Simulation summary

Interstitial H in Cu2HgIn2S5 (Cm) (in the growth that favours it most) was studied in r²SCAN with HSE06 band edges, where its defect formation energy with EF halfway between the VBM and CBM equals 1.08 eV.
Within r²SCAN+rVV10, the interface between Ag(001) and rock salt-structured NaF(110) is found to have a separation between the metal and substrate slabs of 2.59 Å.
Within r2SCAN, Ba2K3O6Tc (#12) is found to have an energy above the convex hull of 43 meV per atom, an E_coh of 4.53 eV atom⁻¹ and a ρ of 4.58 g/cm^3.
EuMg2Sb2 (P-3m1) was studied in revPBE, where its cell volume per atom equals 30.6 Å^3/atom. When EuMg2Sb2 (P-3m1) is measured, the volume is 29.49 Å³/atom (diffraction).
AgIr3Y4 (#123) was studied in r2SCAN, where its K0 equals 119 GPa.
Within rev-vdW-DF2, MnS2 (#186) (-1.2% isotropic strain within the (0001) plane) is found to have a mean in-plane normal stress in the tension-positive convention of -0.652 GPa.
ISSr (#12) was studied in r²SCAN+rVV10, where its cell volume per atom equals 35.6 Å^3/atom.
Within r2SCAN, B2 CoFe is found to have an elastic stiffness C11 of 310 GPa, an elastic stiffness C12 of 147 GPa and an elastic stiffness C44 of 152 GPa.